DFT results

| compound | space group | system | experiment | method | remark | calculated direct band gap [eV] |
|---|---|---|---|---|---|---|
| Cd3S2Se | I-4m2 | - | - | PBE0@PBE | - | 2.476 |
| rock-salt CaTe | Fm-3m | -2% biaxial strain in the (111) plane | - | TPSS | - | 2.570 |
| CdCl2-type CdBr2 | - | +4.5% [11-20] uniaxial strain | unstrained CdBr2 (R-3m): band gap 4.5 eV | HSE06@PBE | - | 3.783 |
| B1 MgO | - | under biaxial strain of +1% in the (110) plane | unstrained MgO (Fm-3m): band gap 7.83 eV | PBE0@PBE | - | 6.980 |
| NaInS2 | R-3m | - | - | r2SCAN | - | 2.561 |
| cubic KTaO3 | - | ε_biax = +1.5% in the (001) plane, all other strains zero | unstrained KTaO3 (Pm-3m): smallest direct gap 4.15 eV (295 K, spectroscopic ellipsometry) | HSE06@PBE | - | 4.482 |
| cubic perovskite CsCaF3 | Pm-3m | - | - | GW (G0W0 from PBE) | - | 10.42 |
| zincite (ZnO) | - | - | band gap 3.37 eV (300 K) | LDA | - | 0.739 |
| GaInN2 | R3m | - | In0.5Ga0.5N (alloy, wurtzite, P63mc): band gap 1.75 eV (film, 295 K, optical absorption) | r2SCAN | - | 0.559 |
| zincblende SiGe | - | at 0.5 GPa | - | LDA | - | 2.199 |
| Ag2ClBr | P4/mmm | - | - | WC | doubtful: the gap is so narrow that the bands may be crossed or inverted | 0.172 |
| ScInSiGeO7 | P1 | - | - | PBEsol | - | 3.336 |
| LiAlTe2 | I-42d | on the lattice of LiGaTe2 | - | LDA | - | 2.162 |
| wurtzite InN | P63mc | - | band gap 0.7 eV (300 K, direct) | HSE06+D3(BJ) | - | 0.755 |
| CaZn2Sb2 | P-3m1 | ε_biax = -1.5% in the (0001) plane, all other strains zero | unstrained CaZn2Sb2 (P-3m1): band gap 0.26 eV (polycrystal, thermal gap from the Seebeck maximum) | r²SCAN+D4 | - | 0.347 |
| beta-cristobalite SiO2 | I-42d | ε_biax = +2.25% in the (001) plane, all other strains zero | unstrained SiO2 (P42/mnm): optical gap 8.75 eV (single crystal, 290 K, optical absorption threshold) | PBEsol | - | 5.709 |